crystal & symmetry & system & method & remark & result & experimental value \\
\hline
β-gallium oxide & - & nearest-neighbor Al$_{Ga}$–S$_{O}$ pair & DFT-HSE06 & shallow levels aren't counted & most negative stable charge state 0 e & - \\
olivine-type Mg$_{2}$SnS$_{4}$ & - & Li$_{Mg}$ center, 4c site (0.23, 0.25, 0.5) & DD-RSH-CAM & - & (+/-) charge transition level above the VBM 1.30 eV; (+/-) charge transition level below the CBM 2.59 eV & - \\
NiPtNbO$_{6}$ & P4$_{2}$nm & - & DFT-HSE06 & - & computed E$_{gap}$ 0.00 eV & - \\
trigonal MgBr$_{2}$ (0001)/rhombohedral AgScO$_{2}$ (01$\bar{1}$2) & - & - & r²SCAN+rVV10 & - & W$_{sep}$ 0.322 J/m2; minimum interfacial distance 3.17 angstrom; interfacial dipole -0.374 eV & - \\
Ca2Pd3Ge2 & Pmma & - & DFT-r2SCAN & - & volume 20.4 Å^3/atom & - \\
Y4BiSeS2 & P2/m & - & DFT-r2SCAN & - & dip position in the reflection spectrum 520 nm; minimum reflectance of the dip 28 % & - \\
Ir$_{2}$FeAl & P4/mmm & - & DFT-r2SCAN & - & closest Ir–Al contact distance 2.59 angstrom; closest Ir–Fe contact distance 2.59 angstrom & - \\
FrNiNbO2F4 & C2 & - & r²SCAN+U & - & F 2p electron count per atom (filled states) 5.7; VBM-referenced center of mass of the occupied F 2p partial DOS -3.39 eV & - \\
TmPt3 & Pm-3m & - & SCAN & - & volume 16.2 Å^3/atom & volume 16.48 Å³/atom (diffraction) \\
ordered Hf$_{0.875}$Zr$_{0.125}$O$_{2}$ & P$\bar{1}$ & F$_{O}$ center, Wyckoff 2i, x = 0.24, y = 0.95, z = 0.36, growth conditions giving the defect its lowest formation energy & r²SCAN with HSE06 band edges & further charges may be stable & formation energy E$_{f}$ of the defect with charge +1 for a Fermi level at the top of the valence band -4.20 eV & - \\
(151) FeCo$_{5}$ surface & Cmmm & - & DFT-r2SCAN & - & vacuum work function 4.67 eV & - \\
PbSTe & P6$_{3}$mc & lattice parameters set to SnSTe values & rVV10 & - & wavenumber of the lowest-lying optical phonon at the Brillouin zone centre (negative if imaginary) -40.39 cm⁻¹ & - \\
USbS & P4/nmm & - & DFT-r2SCAN & - & modulus of the U atomic spin moment with SO coupling 2.38 μB; total spin moment (SOC included) 2.68 μB per formula unit & - \\
Ca5Si2P & I4/mcm & - & DFT-r2SCAN & - & electron count per formula unit in the interstitial region 0.37 & - \\
BaEuAg$_{2}$S$_{2}$F$_{2}$ & P4mm & - & DFT-r2SCAN & - & reflectivity at 450 nm 19 %; reflectivity at 550 nm 19 %; reflectivity at 633 nm 17 %; reflectivity at 650 nm 17 % & - \\
CaAlIO$_{6}$ & P$\bar{3}$1c & - & DFT-r2SCAN & - & effective mass of electrons 0.74 m₀ & - \\